First-principles data

formula; system; theory; average κL at 300 K (HSE06, BTE) [W/(m K)]; lowest directional lattice thermal conductivity at 300 K from the Boltzmann transport equation with HSE06 [W/(m K)]; ratio of maximum to minimum directional lattice thermal conductivity at 300 K from the Boltzmann transport equation with HSE06; mode-averaged relative phonon linewidth ⟨Γ/ω⟩ (HSE06 + BTE, 300 K) [%]; fractional contribution of the wave-like channel to κph at T = 300 K (BTE, HSE06 force constants) [%]; experimental value
zinc-blende cadmium telluride; temperature: 300; Boltzmann equation in the hybrid HSE06; 6.83; 6.83; 1.00; 2.21; 1.39; thermal conductivity = 7.5 W/(m K) (300 K)